{"formula": "AsTc", "sg": "Pnma", "case": "compare: mixture", "xc": "RPBE", "RPBE equilibrium volume [Å³/atom]": 15.74, "energy of formation E_f at the RPBE level [eV atom⁻¹]": -0.125}
{"formula": "NaO6W2", "sg": "P4/mmm", "case": "compare: elements", "xc": "RPBE", "RPBE equilibrium volume [Å³/atom]": 13.03, "energy of formation E_f at the RPBE level [eV atom⁻¹]": -2.022}
{"formula": "LiSn2", "sg": "P4/mmm", "case": "compare: mixture", "xc": "RPBE", "RPBE equilibrium volume [Å³/atom]": 24.35, "energy of formation E_f at the RPBE level [eV atom⁻¹]": -0.171}
{"formula": "lithium ozonide (LiO3)", "sg": "Imm2", "case": "compare: mixture", "xc": "RPBE", "RPBE equilibrium volume [Å³/atom]": 11.42, "energy of formation E_f at the RPBE level [eV atom⁻¹]": -0.510, "maximum local magnetic moment (RPBE) [Bohr magnetons]": 0.26, "observed": "volume 9.78 Å³/atom (diffraction)"}
{"formula": "Er3Pt2", "sg": "P-3m1", "case": "compare: mixture", "xc": "RPBE", "remark": "4f levels left out", "RPBE equilibrium volume [Å³/atom]": 24.82, "energy of formation E_f at the RPBE level [eV atom⁻¹]": -1.070}
{"formula": "V4C2N", "sg": "C2", "case": "compare: mixture", "xc": "RPBE", "RPBE equilibrium volume [Å³/atom]": 10.12, "energy of formation E_f at the RPBE level [eV atom⁻¹]": -0.637}
{"formula": "Pd3ZnIn2", "sg": "P-3m1", "case": "compare: mixture", "xc": "RPBE", "RPBE equilibrium volume [Å³/atom]": 17.42, "energy of formation E_f at the RPBE level [eV atom⁻¹]": -0.477}
{"formula": "Ba3Er2O6", "sg": "R-3c", "case": "compare: mixture", "xc": "RPBE", "remark": "4f levels left out", "RPBE equilibrium volume [Å³/atom]": 18.72, "energy of formation E_f at the RPBE level [eV atom⁻¹]": -2.842}